Computed values

SrLa₃NiCoO₈ (Pm) by r²SCAN+U => hole mass (at 3° from a) 2.1 m_e, hole mass (along b) 4.7 m_e, hole mass (at 3° from the normal to the ab plane) 17 m_e
monoclinic Pt₅Se₄ (001)/W (110) [Im3̄m] by r²SCAN+rVV10 => work of separation 2.79 J/m², shortest distance across 2.60 Å, contact potential 0.49 eV
Tl₂Hg₃S₄ (C2/c) by BEEF-vdW (remark: it relaxed far from the starting structure) => formation energy -0.18 eV/atom
ZrSe2 (R-3m), on the lattice of ZrS2 by r²SCAN+D3(BJ) => computed band gap 0.00 eV; vs expt.: unstrained ZrSe2 (C6 (CdI2 type), P-3m1): optical gap 1.2 eV (298 K)
ordered Ge₀.₄₃₇₅Si₀.₅₆₂₅ (Pm) by r2SCAN meta-GGA => mean electron effective mass 0.31 m_e
SrZnMnF₆ (P312), absolute temperature 300 K by r²SCAN+U => frequency below which heat is carried in 100 nm grains (50%) 56 cm-1, frequency below which heat is carried in 100 nm grains (90%) 176 cm-1
pyrochlore cadmium pyrotantalate by r2SCAN meta-GGA => lattice thermal conductivity in its best direction at 300 K by the Boltzmann equation in r2SCAN 2.00 W/(m K)
Au₃ScO₆ (P1̄), F_O, Wyck. 2i, x/a = 0.24, y/b = 0.69, z/c = 0.15 by r²SCAN with HSE06 band edges (remark: further charges may be stable) => emission width at 300 K (hole capture at charge 0) 0.40 eV
Ag₂ZnMnO₄ (P2/m) by r²SCAN+U and HSE06 => highest polar longitudinal frequency 679 cm-1
Ti₂FePdBi₂ (I4̄2d) by r²SCAN with spin–orbit coupling => orbital moments (spins along c, Ti) -0.005 μB, orbital moments (spins along c, Fe) 0.063 μB, orbital moments (spins along c, Pd) 0.007 μB, orbital moments (spins along a, Ti) -0.006 μB, orbital moments (spins along a, Fe) 0.062 μB, orbital moments (spins along a, Pd) 0.006 μB
LiCu2O2 (Pnma) by r2SCAN meta-GGA => distance to the next valence band of its spin 0.00 eV
CaAuAs (P63/mmc) by r2SCAN meta-GGA => interband ε2 (0.5 eV) 8.4, interband ε2 (0.75 eV) 10, interband ε2 (1 eV) 10, interband ε2 (1.25 eV) 8.3, interband ε2 (1.5 eV) 6.4, interband ε2 (2 eV) 20
CaTe₂O₅ (P2₁/c), Cl_O, site multiplicity 4, Wyckoff letter e, coordinates 0.48 0.61 0.09 by r²SCAN with HSE06 band edges => transition level above valence band (+1/0) 2.59 eV, transition level below conduction band (+1/0) 2.13 eV, transition level above valence band (0/-1) 3.02 eV, transition level below conduction band (0/-1) 1.70 eV
cubic BTO (Pm3̄m), at 12 gigapascals by DFT (PBEsol) => volume 11.9 Å³/atom; vs expt.: BaTiO3 (Pm-3m) at ambient pressure: volume 12.89 Å³/atom (diffraction)
MnP-type PtGe (Pnma) by r2SCAN meta-GGA => mean phonon frequency (Pt) 100 cm-1, mean phonon frequency (Ge) 177 cm-1
AuC₂N₃ (Cmcm) by DFT (PBEsol) => formation energy 0.40 eV/atom